compound  space group  functional  result  measured
vanadium ditelluride (VTe2)  C2/m, no. 12  r2SCAN+rVV10  Js 0.21 T; spin polarization at the Fermi level 45 %  -
Zr3Mn2Ag  P4/mmm, no. 123  DFT (r2SCAN)  Js 0.49 T; spin polarization at the Fermi level 3 %  -
MoCrMnGa  F-43m, no. 216  DFT (r2SCAN)  Js 1.04 T; spin polarization at the Fermi level 46 %  -
AmGeF7  P2_1, no. 4  DFT (r2SCAN)  Js 0.54 T  -
C8H18N2NiO6  P2_1, no. 4  r2SCAN+rVV10  Js 0.086 T  -
BaScCr2O8  P-3m1, no. 164  r2SCAN+U  Js 0.061 T; spin polarization at the Fermi level 100 %  -
delafossite cuprous ferrite  -  r2SCAN+U  Js 0.00 T; energy of the lowest non-ferromagnetic order relative to the ferromagnetic state -10 meV per magnetic atom  saturation moment per atom = 1.25 μB (delafossite, rhombohedral, powder, in a saturating field, 8 K, pulsed-field magnetization)
K3CrPu3S8  R-3m, no. 166  r2SCAN+rVV10  Js 0.50 T; spin polarization at the Fermi level 100 %  -
MnCo3Ga4  P4/mmm, no. 123  DFT (r2SCAN)  Js 0.26 T; spin polarization at the Fermi level -18 %  -
V2RhGe  P2_1/m, no. 11  DFT (r2SCAN)  Js 0.10 T; spin polarization at the Fermi level -45 %  -
Ni2PtAu  P4/nmm, no. 129  DFT (r2SCAN)  Js 0.40 T; spin polarization at the Fermi level -62 %  -
Cs3Na2VF9  C2/m, no. 12  r2SCAN+U  Js 0.044 T  -